Computed values

Task: estimate the r²SCAN result for tetragonal Zr₆Pd₂Au [I4/mmm].
Answer: volume per atom 20.4 Å³ per atom

Task: estimate the HSE06 result for monoclinic InGa₃As₄ [Pm].
Answer: volume per atom 24.3 Å³ per atom

Q: What does r²SCAN give for cubic Tl₄SrZn₃F₁₂ [Im3̄m]?
A: The volume per atom is 15.5 Å³ per atom.

Task: estimate the PBEsol+SOC result for L1₂-ordered Pd₃Ag.
Answer: volume per atom 15.0 Å³ per atom

Task: estimate the r²SCAN result for cubic Ni₈FeS₈ [Fm3̄m].
Answer: volume per atom 14.7 Å³ per atom

Q: What does r²SCAN give for orthorhombic K₃WS₄ [Pnma]?
A: The volume per atom is 28.9 Å³ per atom.

Task: estimate the MACE-MPA-0 (machine-learned potential) result for orthorhombic Ba₄AsCl₅ [Immm].
Answer: volume per atom 37.3 Å³ per atom

Task: estimate the GGA-PBEsol result for orthorhombic Y₂GaN₃ [Immm].
Answer: volume per atom 12.9 Å³ per atom

Task: estimate the r²SCAN result for tetragonal PaInPb₂ [P4/mmm].
Answer: volume per atom 26.8 Å³ per atom

Task: estimate the r²SCAN result for hexagonal AlB₂ [P6/mmm].
Answer: volume per atom 8.4 Å³ per atom

Q: What does SevenNet-l3i5 (machine-learned potential) give for C-type Lu₂Si₂O₇?
A: The volume per atom is 12.7 Å³ per atom.
Measurements on it find a volume of 12.51 Å³/atom (293 K, diffraction).

Task: estimate the r²SCAN result for tetragonal CaIrSi₃ [I4mm].
Answer: volume per atom 17.3 Å³ per atom